DFT results

Calculations on CrN [P6₃mc, hexagonal] (in the unit cell of MoN) with PBEsol+DMFT yield a Sommerfeld coefficient of 10.770 mJ/(mol K²).
With DFT (PBEsol), we obtain for Ta₃Cu [Cmmm, orthorhombic] a lowest optical-branch frequency at the BZ center (negative for an imaginary mode) of 64.82 cm⁻¹, a mean coefficient of linear thermal expansion at room temperature of 7.947 ppm/K, an average Grüneisen parameter at room temperature of 1.863, a heat capacity C_p at room temperature of 99.76 J/(mol K) and an entropy S at T = 298.15 K of 153.44 J/(mol K).
Calculations on LaScTiIr2 [I-4m2] with DFT (r2SCAN) yield an E above hull of 52 meV/atom, an energy of cohesion of 6.23 eV atom⁻¹, an electronic density of states at the Fermi level N(E_F) of 0.78 per eV per atom, a band value of the electronic specific heat coefficient of 9.20 mJ/(mol K²), a ρ of 9.75 g cm⁻³ and a spin-orbit-corrected formation energy per atom of -0.847 eV atom⁻¹.
With r²SCAN+rVV10, we obtain for Ag₃SbTe₄ [Pmn2₁, orthorhombic] a heat capacity at constant volume (50 K) of 112.8 J/(mol K), a heat capacity at constant volume (100 K) of 165.6 J/(mol K), a heat capacity at constant volume (200 K) of 189.6 J/(mol K), a heat capacity at constant volume (298 K) of 195.2 J/(mol K), a heat capacity at constant volume (600 K) of 198.4 J/(mol K) and a heat capacity at constant volume (1000 K) of 199.2 J/(mol K).
Calculations on FePdOTe [P4/nmm, tetragonal] with DFT (r2SCAN) yield a heat capacity at constant volume (50 K) of 32.0 J/(mol K), a heat capacity at constant volume (100 K) of 60.0 J/(mol K), a heat capacity at constant volume (200 K) of 82.8 J/(mol K), a heat capacity at constant volume (298 K) of 90.8 J/(mol K), a heat capacity at constant volume (600 K) of 97.2 J/(mol K) and a heat capacity at constant volume (1000 K) of 98.8 J/(mol K).
With DFT (r2SCAN), we obtain for BaCu2Zn9 [I41/amd] an E above hull of 10 meV/atom, an energy of cohesion of 2.12 eV atom⁻¹, an electronic density of states at the Fermi level N(E_F) of 0.30 per eV per atom, a band value of the electronic specific heat coefficient of 8.4 mJ/(mol K²) and a ρ of 7.35 g cm⁻³.
With DFT (r2SCAN), we obtain for C15 CaPt2 [Fd-3m] an E above hull of 0.0 meV/atom, an energy of cohesion of 5.51 eV atom⁻¹, an electronic density of states at the Fermi level N(E_F) of 0.68 per eV per atom, a band value of the electronic specific heat coefficient of 4.80 mJ/(mol K²), a ρ of 12.76 g cm⁻³ and a spin-orbit-corrected formation energy per atom of -1.002 eV atom⁻¹.
With PBEsol+DMFT, we obtain for HfTaMn₂ (110) [P4/mmm, tetragonal] (6.5 Å thin film) a Sommerfeld coefficient of 32.772 mJ/(mol K²).
Calculations on Pd₂Si [I4/mmm, tetragonal] with DFT (r2SCAN) yield a λ_e-ph of 0.27, a share of the total EPC constant due to the three lowest-frequency phonon branches of 61 %, a superconducting transition temperature of 0.00 K, a superconducting critical temperature T_c (anisotropic calculation) of 0.00 K, an electronic specific heat coefficient γ including electron-phonon enhancement of 2.9 mJ/(K² mol of formula units) and a spin-summed Fermi-level DOS of 0.32 per eV per atom. In the lab, Pd2Si (P-62m) shows a Sommerfeld coefficient of 1.659 mJ/(mol K²) (low-temperature specific heat).
With PBEsol+DMFT, we obtain for TiTe₂ [Cmce, orthorhombic] a Sommerfeld coefficient of 4.464 mJ/(mol K²).
Calculations on PaPu4O10 [I4/m] with DFT (r2SCAN) yield an E above hull of 0.0 meV/atom, an energy of cohesion of 6.90 eV atom⁻¹, an electronic density of states at the Fermi level N(E_F) of 0.50 per eV per atom, a band value of the electronic specific heat coefficient of 17.7 mJ/(mol K²), a ρ of 11.42 g cm⁻³ and a spin-orbit-corrected formation energy per atom of -3.742 eV atom⁻¹.
Calculations on Hf₃Cu₂Al₇ [R3̄m, rhombohedral] with DFT (r2SCAN) yield an E above hull of 55 meV/atom, an energy of cohesion of 4.74 eV atom⁻¹, an electronic density of states at the Fermi level N(E_F) of 0.39 per eV per atom, a band value of the electronic specific heat coefficient of 10.9 mJ/(mol K²), a ρ of 7.34 g cm⁻³ and a spin-orbit-corrected formation energy per atom of -0.400 eV atom⁻¹.
Calculations on Na₂CrPN₄ [I4̄, tetragonal] with DFT (r2SCAN) yield an E above hull of 79 meV/atom, an energy of cohesion of 4.13 eV atom⁻¹, an electronic density of states at the Fermi level N(E_F) of 0.05 per eV per atom, a band value of the electronic specific heat coefficient of 0.96 mJ/(mol K²) and a ρ of 3.16 g cm⁻³.
With DFT (r2SCAN), we obtain for Hf₂Ru₅InB₂ [P4/mbm, tetragonal] an E above hull of 0.0 meV/atom, an energy of cohesion of 6.50 eV atom⁻¹, an electronic density of states at the Fermi level N(E_F) of 0.63 per eV per atom, a band value of the electronic specific heat coefficient of 14.9 mJ/(mol K²), a ρ of 12 g cm⁻³ and a spin-orbit-corrected formation energy per atom of -0.599 eV atom⁻¹.
Calculations on ZrNiSi (100) [I4/mmm, tetragonal] (11.1 Å thin film) with PBEsol+DMFT yield a Sommerfeld coefficient of 5.712 mJ/(mol K²).
Calculations on Co₂Au₂Se₅ [P2₁/m, monoclinic] with a learned potential, harmonic, at constant volume, without any electrons' part, on a structure that the potential relaxed and DFT didn't yield a harmonic vibrational heat capacity at T = 298 K using a machine-learning force field (MLFF) of 207.9 J/(mol K).
With DFT (r2SCAN), we obtain for Ba₃Zn₂In₂Sn₄ [P3̄m1, trigonal] an E above hull of 53 meV/atom, an energy of cohesion of 2.99 eV atom⁻¹, an electronic density of states at the Fermi level N(E_F) of 0.10 per eV per atom, a band value of the electronic specific heat coefficient of 2.5 mJ/(mol K²), a ρ of 5.79 g cm⁻³ and a spin-orbit-corrected formation energy per atom of -0.545 eV atom⁻¹.
Calculations on CePt₂AlSi [P4/nmm, tetragonal] with DFT (r2SCAN) yield an E above hull of 0.0 meV/atom, an energy of cohesion of 5.91 eV atom⁻¹, an electronic density of states at the Fermi level N(E_F) of 0.66 per eV per atom, a band value of the electronic specific heat coefficient of 7.80 mJ/(mol K²), a ρ of 10.57 g cm⁻³ and a spin-orbit-corrected formation energy per atom of -1.183 eV atom⁻¹.
With PBEsol+DMFT, we obtain for Co₄Ag₂AlSn [P4/mmm, tetragonal] (2/2 superlattice) a Sommerfeld coefficient of 70.896 mJ/(mol K²).
Calculations on ThTcI [R3̄m, rhombohedral] with r²SCAN+rVV10 yield an E above hull of 0.0 meV/atom, an energy of cohesion of 5.58 eV atom⁻¹, an electronic density of states at the Fermi level N(E_F) of 0.63 per eV per atom, a band value of the electronic specific heat coefficient of 4.41 mJ/(mol K²), a ρ of 8.32 g cm⁻³ and a spin-orbit-corrected formation energy per atom of -0.754 eV atom⁻¹.
With DFT (r2SCAN), we obtain for Sc₆InSn [P4/mmm, tetragonal] an E above hull of 14 meV/atom, an energy of cohesion of 4.16 eV atom⁻¹, an electronic density of states at the Fermi level N(E_F) of 0.70 per eV per atom, a band value of the electronic specific heat coefficient of 13.12 mJ/(mol K²), a ρ of 4.53 g cm⁻³ and a spin-orbit-corrected formation energy per atom of -0.433 eV atom⁻¹.
Calculations on LaAu₄Al₈Si [I4/mmm, tetragonal] with DFT (r2SCAN) yield an E above hull of 0.0 meV/atom, an energy of cohesion of 4.24 eV atom⁻¹, an electronic density of states at the Fermi level N(E_F) of 0.25 per eV per atom, a band value of the electronic specific heat coefficient of 8.3 mJ/(mol K²), a ρ of 7.42 g cm⁻³ and a spin-orbit-corrected formation energy per atom of -0.631 eV atom⁻¹.
With DFT (r2SCAN), we obtain for Sc4Ir7Si6 [Im-3m] a V(300 K) of 15.32 Å3/atom, a crystal density (300 K) of 10.80 g cm⁻³, a static-lattice bulk modulus of 203 GPa, a bulk modulus B at 0 K of 200 GPa, a bulk modulus B at room temperature of 196 GPa and an isobaric heat capacity at room temperature of 391 J/(mol K).
Calculations on α-Ti₃SiC₂ with PBEsol with the coupling to phonons yield a γ of 6.44 mJ/(mol K²). Experimentally, it has a Sommerfeld coefficient of 5.208 mJ/(mol K²) (from 2 to 10 K, by low-temperature calorimetry).